Simulation summary

compound & space group & case & expt. & theory & result \\
\hline
TaNi$_3$AlGa intermetallic & Pmmm & 2 + 2 superlattice & - & r²SCAN & cell volume per atom 13 Å³/atom \\
CrRh$_2$Pb intermetallic & I4/mmm & +2% biaxial strain in the (001) plane, other dimensions held & - & TM & net spin moment 0.0 μB per atom \\
La$_4$Mg$_3$In intermetallic & R-3m & - & - & r²SCAN & In 5p electron count per atom (filled states) 2.3; occupied In 5p band center relative to the Fermi level -1.37 eV \\
MoIrNiZn intermetallic & I-4m2 & - & - & SevenNet-l3i5 (machine-learned potential) & lowest Γ-point phonon frequency excluding acoustic modes (imaginary reported as negative) 105.4 1/cm \\
strontium lanthanum ruthenium silicide (SrLaRu$_2$Si$_2$) & P4mm & - & - & r²SCAN & B$_0$ 48 GPa \\
Mn$_2$O(PO$_4$) & C2/c & - & - & HSE06 & theoretical energy gap 1.7 eV \\
Al2O3 & Pm & - & Al2O3 (R-3c): volume = 8.48 Å³/atom (diffraction) & r²SCAN & cell volume per atom 11 Å³/atom \\
nickel gallium arsenide (Ni$_{12}$GaAs$_3$) & P4/mmm & - & - & r²SCAN & R at λ = 450 nm 55 %; R at λ = 550 nm 67 %; R at λ = 633 nm 71 %; R at λ = 650 nm 71 % \\
rubidium hexafluorohafnate & P-3m1 & (11-20) slab, 6.1 Å film & - & PBEsol & conduction band minimum below the vacuum level 1.7 eV \\
calcium gallium phosphide (Ca$_4$GaP) & P4/mmm & - & - & r²SCAN & bulk resistivity times mean free path along the axis where the product is largest 127 ×10⁻¹⁶ Ω m² \\
AgCl & R3m & - & AgCl (Fm-3m): smallest direct gap = 5.15 eV (single crystal, direct transition at zone centre) & HSE12 & theoretical direct band gap 3.081 eV \\
Sc5Bi4Se & Immm & - & - & SevenNet-l3i5 (machine-learned potential) & B$_0$ 61 GPa \\